Calculated properties

Mg2(BO3)F (No. 62) | DFT (r2SCAN) | Eg (r2SCAN, no SOC): 5.41 eV
K2LiBaBr5 (No. 36) | DFT (r2SCAN) | Eg (r2SCAN, no SOC): 4.92 eV
NaTlSiF6 (No. 149) | DFT (r2SCAN) | Eg (r2SCAN, no SOC): 5.96 eV
RbCO2N5 (No. 9) | DFT (r2SCAN) | Eg (r2SCAN, no SOC): 3.25 eV
ordered Ba0.25Ca0.75Te (No. 194) | DFT (r2SCAN) | Eg (r2SCAN, no SOC): 1.73 eV
KIn2PaCl8 (P2/m) | DFT (r2SCAN) | Eg (r2SCAN, no SOC): 0.86 eV
Rb2KPaSe4 (P2/m) | DFT (r2SCAN) | Eg (r2SCAN, no SOC): 1.39 eV
RbKSnSe2S (No. 2) | DFT (r2SCAN) | Eg (r2SCAN, no SOC): 2.36 eV
ordered RbAgSe0.5S0.5 (No. 38) | DFT (r2SCAN) | Eg (r2SCAN, no SOC): 2.08 eV
SrHgGeSe4 (Ama2) | DFT (r2SCAN) | Eg (r2SCAN, no SOC): 1.46 eV; vs experiment: band gap = 2.42 eV (powder)
ordered Ta0.5Nb0.5RuSb (No. 6) | DFT (r2SCAN) | Eg (r2SCAN, no SOC): 0.65 eV
antimony(III) sulfide (Sb2S3) (No. 14) | DFT (r2SCAN) | Eg (r2SCAN, no SOC): 1.79 eV; vs experiment: Sb2S3 (orthorhombic, Pnma): band gap = 1.7 eV (300 K)
C14H22N8O12 (P-1) | DFT (r2SCAN) | Eg (r2SCAN, no SOC): 3.01 eV
BaSiP2 (No. 122) | DFT (r2SCAN) | Eg (r2SCAN, no SOC): 1.02 eV
BaB2H6 (R3m) | DFT (r2SCAN) | Eg (r2SCAN, no SOC): 4.07 eV
BiGa2O2(AsO4) (No. 15) | DFT (r2SCAN) | Eg (r2SCAN, no SOC): 2.68 eV
Rb3CeF7 (No. 8) | DFT (r2SCAN) | Eg (r2SCAN, no SOC): 3.34 eV
CaTe2 (No. 205) | DFT (r2SCAN) | Eg (r2SCAN, no SOC): 2.05 eV
Rb3CuSe2 (No. 167) | DFT (r2SCAN) | Eg (r2SCAN, no SOC): 2.16 eV
C15H9BrClN2O3Re (P-1) | DFT (r2SCAN) | Eg (r2SCAN, no SOC): 1.91 eV
C6H4AgN5 (No. 2) | DFT (r2SCAN) | Eg (r2SCAN, no SOC): 2.89 eV
C2H7NaO4S2 (Pna21) | DFT (r2SCAN) | Eg (r2SCAN, no SOC): 4.86 eV